Computed values

## orthorhombic MoP (space group #62)
HSE results
computed band gap: 0.0 eV
experiment: MoP (P-6m2): band gap 0 eV (a metal, no gap)

## triclinic VW3(PO4)6 (space group #1)
r2SCAN+U results
energy above the hull (EAH): 3 meV atom⁻¹
D_calc: 4.17 g/cm^3

## amorphous Si2N2O, P on Si's site, mean over sites
HSE results
remark: this method failed its lab check in oxides; a learned potential made the glass
(0/+) level relative to the valence band maximum: 3.29 eV
(0/+) level's depth below the conduction band minimum: 1.39 eV
(−/0) level relative to the valence band maximum: 2.75 eV
(−/0) level's depth below the conduction band minimum: 1.94 eV
(−/+) level relative to the valence band maximum: 3.02 eV
(−/+) level's depth below the conduction band minimum: 1.66 eV

## CrNi6Ga (space group P4/mmm)
r²SCAN results
net spin moment: 0.2 μB per atom